Simulation summary

At the HSE level, Li2AlGaI8 in C2 shows a theoretical energy gap of 3.8 eV.
At the r2SCAN+rVV10 level, VH<sub>2</sub>(111) [Fm-3m] on top of MoSe<sub>2</sub>(0001) [P6<sub>3</sub>/mmc] shows a minimum atom–atom distance between film and substrate of 3.00 Å and an interfacial dipole of -0.131 eV.
According to r²SCAN, SrSi<sub>6</sub>N<sub>8</sub> in Imm2 has an atomic volume of 12 Å^3/atom. Experimentally, it has a volume of 11.64 Å³/atom (diffraction).
According to r²SCAN, TaNb6Ru in I4/mmm has a reflectance at a wavelength of 450 nm of 60 %, a reflectance at a wavelength of 550 nm of 64 %, a reflectance at a wavelength of 633 nm of 64 % and a reflectance at a wavelength of 650 nm of 64 %.
At the r²SCAN level, Mg<sub>14</sub>HfZr in Pm shows a Hf 5d projected DOS at the Fermi level (states/eV per Hf atom) of 1.50 and a Zr 4d projected DOS at the Fermi level (states/eV per Zr atom) of 1.70.
At the rev-vdW-DF2 level, Sn<sub>5</sub>Ge<sub>3</sub>O<sub>8</sub> in P4mm (-1.2% biaxial strain parallel to (001)) shows a strain along the (001) plane normal of 0.846 %.
At the LDA level, Mo<sub>4</sub>Cr<sub>3</sub>WMn<sub>4</sub>Al<sub>4</sub> in P-43m shows a DOS near E<sub>F</sub> (about ±0.4 eV) of 0.979 states/eV per atom, a spin polarization near the Fermi level of -21.72 %, a max. atomic spin moment m<sub>s</sub> of 0.990 μB and a MoCrMnAl–MoWMnAl mixing energy (F-43m endmembers as reference) of 8.654 meV per atom.
According to r2SCAN+U+rVV10, RbSn2VF8 in P-1 has an electron band mass of 31.00 m_0.
At the r2SCAN+rVV10 level, Pr<sub>2</sub>O<sub>2</sub>Se(01-11) [P-3m1] on top of BaSnO<sub>3</sub>(100) [Pm-3m] shows a work of separation (WoS) of 1.77 J/m2, a minimum atom–atom distance between film and substrate of 2.09 Å and an interfacial dipole of -0.338 eV.
At the r²SCAN level, Hf<sub>3</sub>P<sub>2</sub> in Pnma shows an unscreened intraband plasma energy of 2.47 eV, an unscreened plasma energy (minimum over polarisation directions) of 2.19 eV, a ħω of the lowest plasmon of 20.11 eV, a fraction of incident sunlight absorbed by an opaque specimen of 47 %, a T<sub>vis</sub> of a 10 nm film of 26 % and a hyperbolic window width of 0.00 eV.
According to r²SCAN, In incorporated on the Tl sublattice in Ag1 Cl6 Li2 Tl1 in R3, #146 (1-in-4 replacement) has a unit cell dimension a of 6.539 Å, a lattice constant c of 17.98 Å, an average nearest-neighbor distance at the 6-coordinate dopant site of 2.541 Å and a per-atom volume change ΔV/V<sub>0</sub> of -0.587 %.
At the r2SCAN and r2SCAN+rVV10 level, Mg<sub>4</sub>TeSe<sub>3</sub> in R3m shows a largest linear electro-optic coefficient of 0.48 pm/V, a maximum electro-optic figure of merit n³r of 4.58 pm/V and a maximum electro-optic figure of merit n³r/ε (ε along the field) of 0.67 pm/V.
At the r2SCAN+U level, Cs<sub>4</sub>BiCu<sub>6</sub>SbF<sub>22</sub> in Cm shows an atomic volume of 17 Å^3/atom.
According to r²SCAN, Mg<sub>2</sub>AgZn in Pmmm has a d<sub>NN</sub>(Mg–Zn) of 2.83 Å and a d<sub>NN</sub>(Mg–Ag) of 2.85 Å.
According to r²SCAN, LaCr2Si2C in P4/mmm has an imaginary dielectric function ε<sub>2</sub> (interband only) at 0.5 eV of 47, an imaginary dielectric function ε<sub>2</sub> (interband only) at 0.75 eV of 38, an imaginary dielectric function ε<sub>2</sub> (interband only) at 1 eV of 31, an imaginary dielectric function ε<sub>2</sub> (interband only) at 1.25 eV of 27, an imaginary dielectric function ε<sub>2</sub> (interband only) at 1.5 eV of 23 and an imaginary dielectric function ε<sub>2</sub> (interband only) at 2 eV of 18.
At the r²SCAN level, RuPdPt14 in P4/mmm shows a magnetic moment of 0.0 Bohr magnetons per atom.
At the rev-vdW-DF2 level, a neutral Se vacancy (site 5 of 7) in InGa7TeSe7 in P1 (32-atom cell, from the pure elements) shows a ΔE<sub>f</sub> of 2.8 eV.
At the r²SCAN level, Ba<sub>3</sub>Pt<sub>2</sub>Sn<sub>7</sub> in Cmmm shows an unscreened intraband plasma energy of 3.76 eV, an unscreened plasma energy (minimum over polarisation directions) of 2.58 eV, a ħω of the lowest plasmon of 11.71 eV, a −ε<sub>1</sub>/ε<sub>2</sub> at 633 nm of 0.29, a fraction of incident sunlight absorbed by an opaque specimen of 41 % and a T<sub>vis</sub> of a 10 nm film of 31 %.
According to rev-vdW-DF2, ZrMo2O8 in C2/m has an atomic volume of 16 Å^3/atom. When ZrMo2O8 (C2/c) is measured, the volume is 13.00 Å³/atom (diffraction).
At the r²SCAN level, Cr<sub>5</sub>FeIr<sub>6</sub> in Immm shows an average partial charge on chromium by Bader partitioning of 0.96 e, an average partial charge on iron by Bader partitioning of 0.64 e and an average partial charge on iridium by Bader partitioning of -0.91 e.
At the r²SCAN level, Ni15PtZn4 in P4/mmm shows a d<sub>NN</sub>(Ni–Zn) of 2.48 Å, a Ni–Ni nearest-neighbor distance of 2.49 Å and a d<sub>NN</sub>(Ni–Pt) of 2.52 Å.
According to HSE06 with spin-orbit coupling where it matters, at 300 K, sulvanite-type copper tantalum telluride has a hole density-of-states effective mass (HSE06) of 0.70 m_0.
At the r2SCAN+U+rVV10 level, Li2Fe2Br7 in Pc shows an E_above_hull of 74 meV per atom and a mass density of 3.60 g/cm^3.
According to r²SCAN, Y<sub>2</sub>Pd<sub>15</sub>Ag<sub>2</sub> in R-3m has a reflectance at a wavelength of 450 nm of 54 %, a reflectance at a wavelength of 550 nm of 56 %, a reflectance at a wavelength of 633 nm of 60 % and a reflectance at a wavelength of 650 nm of 61 %.